Q: What does r2SCAN+U give for AcCuPuO6 (#5)?
A: The ΔHf is -2.50 eV atom⁻¹.

Q: What does r2SCAN+U+rVV10 give for CsPbCo2Br8 (#148)?
A: The ΔHf is -0.89 eV atom⁻¹.

Task: estimate the r²SCAN result for AgAu3 (#139).
Answer: ΔHf -0.06 eV atom⁻¹

Q: What does TM give for SrRu2Ga2 (#139)?
A: The ΔHf is -0.16 eV atom⁻¹.

Q: What does PET-OMat-S (machine-learned potential) give for Mg2BeCd2HgS6 (#6)?
A: The ΔHf is -0.84 eV atom⁻¹.

Task: estimate the r²SCAN result for Ba6IrAu (C2).
Answer: ΔHf -0.36 eV atom⁻¹

Task: estimate the r²SCAN result for RbCu3S2 (#12).
Answer: ΔHf -0.58 eV atom⁻¹

Task: estimate the HSE06 result for BaNb2O6 (#55).
Answer: ΔHf -2.96 eV atom⁻¹

Task: estimate the MACE-MPA-0 (machine-learned potential) result for LaNi2BiSb (P4/nmm).
Answer: ΔHf -0.58 eV atom⁻¹

Q: What does r²SCAN give for CuVO3 (#167)?
A: The ΔHf is -1.80 eV atom⁻¹.

Task: estimate the MS-B86bl result for AuPSeS (#1) (remark: doubtful: it includes the strain energy of another functional's geometry).
Answer: ΔHf 0.00 eV atom⁻¹

Task: estimate the LDA result for stannite Cu2ZnSnS4 (remark: doubtful: it includes the strain energy of another functional's geometry).
Answer: ΔHf -0.56 eV atom⁻¹
Experimentally, Cu2ZnSnS4 (I-4) has a formation enthalpy of -467.6 kJ/mol, or -0.6058 eV/atom.